Calculated properties

According to r2SCAN+rVV10, Bi2MgSrNa2 (space group No. 26) has a root-mean-square displacement of Na along one axis at 298 K of 0.173 Å, a root-mean-square displacement of Sr along one axis at 298 K of 0.118 Å, a root-mean-square displacement of Mg along one axis at 298 K of 0.127 Å and a root-mean-square displacement of Bi along one axis at 298 K of 0.116 Å.
At the r²SCAN level, Ga3Sr2 (space group No. 71) shows a volume of 26.1 Å3/atom.
According to HSE06, rankinite (Ca3Si2O7) has a computed direct gap E_g^dir of 6.17 eV and a computed band-gap energy (incl. SOC) of 6.17 eV.
According to HSE06, In2TlSc3Te6 (space group No. 12) has a computed energy gap of 0.21 eV.
At the r²SCAN level, the (11-22) surface of GaZn3Mo2 (space group No. 194) shows a work function of 4.53 eV.
Experiment gives ScCeSi (I4/mmm) a volume of 24.26 Å³/atom (diffraction). At the MACE-MPA-0 (machine-learned potential) level, ScCeSi (space group No. 139) shows a volume of 23.5 Å3/atom.
At the r²SCAN level, Ca2RhPdSn4 (space group Amm2) shows an average partial charge on calcium by Bader partitioning of 1.38 e, an average partial charge on rhodium by Bader partitioning of -1.14 e, an average partial charge on palladium by Bader partitioning of -1.05 e and an average partial charge on tin by Bader partitioning of -0.14 e.
According to r²SCAN, quaternary Heusler AlCoFeCr has a 450 nm reflectance of 48 %, a 550 nm reflectance of 60 %, a 633 nm reflectance of 61 % and a 650 nm reflectance of 60 %.
At the r²SCAN level, CuPd2Zr3 (space group No. 123) shows an ω_p of 4.76 eV, an rms Fermi velocity ⟨v_F²⟩^(1/2) of 3.90 ×10⁵ m/s and a λ × ρ_0 of 9.44 ×10⁻¹⁶ Ω m².
At the HSE06 level, the fluorine-nitrogen pair (F_O–N_O) in rutile GeO2 (space group No. 136) (remark: F_O–N_O(+6) may not be converged; the host may rearrange around F_O–N_O(+6); N_O(+5) can rearrange into a lower defect; N_O(+5) may not be converged; the host may rearrange around N_O(+5)) shows an E_bind for Fermi level at the valence band maximum (positive if bound) of -1.08 eV.
According to r²SCAN, PtHoAs (space group No. 194) has an electrical resistivity at 300 K of 44.9 uOhm cm.
At the the study of adsorption in HSE06 (starting from r2SCAN's structures) level, the (0001) surface of AlZr4N2 (space group No. 194) shows an adsorption energy E_ads of O at the HSE06 level of -3.281 eV.
According to r²SCAN, Ti8GeBi2 (space group C2/m) has a magnitude of the Bi quadrupole coupling constant of 83.7 MHz and a highest ν_NQR(Bi) of 12.9 MHz.
According to HSE06, CuHfP (space group No. 187) has a c33 of 234.5 GPa, a c44 of 112.1 GPa, a Poisson's ratio (Hill) of 0.282, a polycrystalline P-wave velocity of 5.281 km s⁻¹, a polycrystalline shear wave velocity of 2.908 km s⁻¹ and an elastic-constant Debye temperature T_D of 392.9 K.
At the r2SCAN+U level, Ni3OF5 (space group No. 38) shows an elastic tensor component C44 of 12.6 GPa, an elastic tensor component C55 of 49.5 GPa and an elastic tensor component C66 of 44.0 GPa.
At the r2SCAN+SOC level, conduction electrons in CoHfAs (space group No. 62) (remark: The undoped crystal's own electrons and holes change the coefficient by 10 μV/K or more up to 10²⁰ per cm³ at 300 K, up to 10²¹ at 600 K and up to 10²¹ at 900 K, and the second set's often at heavier doping and lower temperature too. Those values hang on the overlap, and on giving electrons and holes the same relaxation time. r2SCAN can close a real gap. HSE06 gives these bands no gap) shows a peak thermoelectric power factor per relaxation time at 300 K of 5.3 ×10¹⁰ W/(m K² s), a peak thermoelectric power factor per relaxation time at 600 K of 15 ×10¹⁰ W/(m K² s) and a peak thermoelectric power factor per relaxation time at 900 K of 19 ×10¹⁰ W/(m K² s).
At the LDA level, In2Cu3Co (space group No. 8) shows a mean density of states in a window of roughly ±0.4 eV centred on E_F of 0.637 states/eV per atom, a spin polarization near E_F of -37.07 % and a largest local magnetic moment (spin contribution) of 0.962 μ_B.
According to r²SCAN, InAu2BaGe (space group No. 129) has an unscreened Drude ħω_p of 4.65 eV, a minimum unscreened plasma energy over polarizations of 4.24 eV, a lowest bulk plasmon energy of 11.27 eV, a plasmonic FOM (−Re ε/Im ε) at 633 nm of 0.11, a solar energy absorption of an opaque layer of 40 % and a luminous transmittance of a 10 nm thick film of 28 %.
At the PBEsol level, NiSbSn (space group R-3m) shows a formation energy per atom of -0.16 eV/atom.
At the r2SCAN+rVV10 level, GaCu3Ca4 (space group No. 25) shows a net magnetization of 0.00 Bohr magnetons per atom.
According to r2SCAN+D4, W26S53 (space group No. 1) has a computed band gap of the free-standing monolayer of 1.86 eV.
At the r2SCAN+rVV10 level, melt-quenched amorphous IGTO (Sn:In:Ga = 71:20:9) (remark: a learned potential made the glass) shows a dielectric constant (electronic part) of 4.34 and a zero-frequency dielectric constant of 15.0.
According to r²SCAN, PdNiCa (space group No. 74) (remark: metallic, and in good metals electrons carry most of the heat) has an electronic thermal conductivity LσT at 300 K (Wiedemann–Franz) of 32 W/(m·K), a ratio of bulk to shear moduli (K/G) of 2.36, a speed of longitudinal sound waves of 4.89 km s⁻¹, a transverse wave speed c_T of 2.55 km s⁻¹, a v_m of 2.85 km s⁻¹, a Debye temp. of 331 K and a κ_ph,min of 0.84 W/(m·K).
At the r²SCAN level, VNiB2 (space group Pnma) shows a real dielectric function ε_1(633 nm) of 0.13 and an imaginary part of the dielectric function at 633 nm of 18.
At the r2SCAN+rVV10 shifted to the HSE06 gap level, BaSrAg2Sb2 (space group P-3m1) shows a computed energy difference ΔE (absorption onset minus band gap) of 0.63 eV, a photon energy at which the direct absorption coefficient reaches 10 μm⁻¹ of 1.87 eV, an α_dir(589 nm) of 22 per μm and an ideal PCE at 0.5 μm absorber thickness (direct transitions only) of 7.8 %.
At the r2SCAN+SOC level, K6O2S (space group No. 12) shows a bandgap (r2SCAN, SOC included) of 1.01 eV.
At the r2SCAN+rVV10 level, CsAgBaCl4 (space group P21/m) shows a hole effective mass along the b axis of 0.78 m_0, a hole effective mass along a* of 16 m_0 and a m*_h,∥c of 38 m_0.
At the r2SCAN+rVV10 level, TaTe3 (space group No. 11) shows a computed monolayer band gap of 0.00 eV.
At the a dielectric-dependent hybrid+SOC level, PbZrO3/SrSnO3 on PrScO3(001) shows a valence-band edge of PbZrO3 above that of SrSnO3 of 1.472 eV, a computed band gap E_g of PbZrO3 of 3.365 eV and a computed band gap E_g of SrSnO3 of 4.331 eV.
According to HSE06, NbCa7Si2N9 (space group No. 11) has a computed energy gap of 3.16 eV.
According to r²SCAN, Co9WTa2 (space group No. 123) has a volume of 11.7 Å3/atom.
According to r²SCAN, the (100) surface of Li2GeO3 (space group No. 36) (Li termination above O) has a surface energy per unit area of 0.66 J/m^2.